According to PBEsol+DMFT, a 2D sheet of RuTlOCl₄ (No. 12) (1 layer) has an electronic heat capacity coefficient of 4.718 mJ/(mol K²).
According to PBEsol+DMFT, the (110) surface of Hf2PdCu (P4/mmm) (9.2 Å film) has an electronic heat capacity coefficient of 11.160 mJ/(mol K²).
According to PBEsol+DMFT, ZrRu₂SiGe (No. 123) (1 + 1 superlattice) has an electronic heat capacity coefficient of 4.750 mJ/(mol K²).
According to PBEsol+DMFT, Ti₃IrN (No. 221) has an electronic heat capacity coefficient of 8.825 mJ/(mol K²).
According to PBEsol+DMFT, 2H-VTe2 (P63/mmc) has an electronic heat capacity coefficient of 21.180 mJ/(mol K²).
At the PBEsol+DMFT level, V₂Cu (No. 69) (+0.8% biaxial strain in the (001) plane) shows an electronic heat capacity coefficient of 7.812 mJ/(mol K²).
At the PBEsol+DMFT level, Co5Ni2 (I4/mmm) (at 2 GPa) shows an electronic heat capacity coefficient of 94.36 mJ/(mol K²).
At the PBEsol+DMFT level, Ti3Cd (P63/mmc) shows an electronic heat capacity coefficient of 22.536 mJ/(mol K²).
According to PBEsol+DMFT, HfCoAs (No. 62) has an electronic heat capacity coefficient of 0.609 mJ/(mol K²).
According to PBEsol+DMFT, CoGe₂N₂S₂ (No. 12) (at 2 GPa) has an electronic heat capacity coefficient of 9.702 mJ/(mol K²).
At the PBEsol+DMFT level, rock salt niobium carbide (NbC) (No. 225) (+2% biaxial strain in the (110) plane, other dimensions held) shows an electronic heat capacity coefficient of 1.934 mJ/(mol K²). When NbC (Fm-3m) is measured, the Sommerfeld coefficient is 3 mJ/(mol K²) (from the normal state's heat capacity, on a pressed powder).
At the PBEsol+DMFT level, VN₂S₆ (No. 146) shows an electronic heat capacity coefficient of 12.663 mJ/(mol K²).